Formula	Space group	System	measured	Functional	Result
triclinic SnTiO₃	P1̄, triclinic	-	SnTiO3 (R-3): band gap = 1.82 eV (powder, diffuse reflectance)	hybrid DFT (HSE06)	theoretical maximum bandgap in the neighbourhood of the Fermi energy 1.893 eV; theoretical HOMO-LUMO energy gap ΔEHL 1.893 eV
tetradymite (Bi2Te2S)	R-3m	Sb substituting for Te, 1 in 14	undoped Bi2Te2S (R-3m): band gap = 0.22 eV (polycrystal, from the Seebeck coefficient against temperature)	r²SCAN+rVV10	theoretical maximum bandgap in the neighbourhood of the Fermi energy 0.423 eV; theoretical HOMO-LUMO energy gap ΔEHL 0.000 eV
AlAs (aluminium arsenide)	-	lithium incorporated on the aluminum sublattice, site fraction 1/16	undoped AlAs (zincblende, F-43m): band gap = 2.15 eV (298 K)	hybrid DFT (HSE06)	theoretical maximum bandgap in the neighbourhood of the Fermi energy 1.895 eV; theoretical HOMO-LUMO energy gap ΔEHL 0.000 eV
rhombohedral NiIn₂SnO₆	R3, rhombohedral	-	-	hybrid DFT (HSE06)	theoretical maximum bandgap in the neighbourhood of the Fermi energy 2.564 eV; theoretical HOMO-LUMO energy gap ΔEHL 2.564 eV; largest local magnetic moment (spin contribution) 1.733 μB